The measured ionization energy of lutetium is 5.43 eV. Tables give the ionization energy of hafnium as 6.83 eV.